Task: estimate the DFT-r2SCAN result for Al4 Sr1 Zn3 (P4/mmm).
Answer: elastic stiffness constant C11 124 GPa, elastic stiffness constant C12 27.4 GPa, elastic stiffness constant C13 45.0 GPa, elastic stiffness constant C33 125 GPa, elastic stiffness constant C44 53.5 GPa and elastic stiffness constant C66 38.1 GPa

In the lab, La4As3 (I-43d) shows a superconducting temperature of 0.65 K (anti-Th3P4 type).
Q: What does DFT-r2SCAN give for La4As3 (I-43d)?
A: The electron-phonon interaction constant λ_el-ph is 0.89, the Σλ_ν/λ for the three lowest phonon branches (ν = 1–3) is 12 %, the critical temperature for superconductivity is 5.5 K, the superconducting critical temperature T_c (anisotropic calculation) is 5.8 K, the superconducting transition temperature from the McMillan formula is 5.7 K and the Allen-Dynes superconducting critical temperature is 5.9 K.

Task: estimate the DFT-r2SCAN result for Ir1 Ni1 Ti2 (Fmmm).
Answer: EFG V_zz (Ni) -2.60 ×10²¹ V/m², quadrupole asymmetry parameter for nickel 0.24, magnitude of the Ni quadrupole coupling constant 10.2 MHz and highest-frequency Ni NQR line 5.14 MHz

Experiment gives ScP (Fm-3m) a volume of 18.74 Å³/atom (diffraction).
Task: estimate the DFT-r2SCAN result for rock-salt ScP (Fm-3m).
Answer: cell volume per atom 19 A^3/atom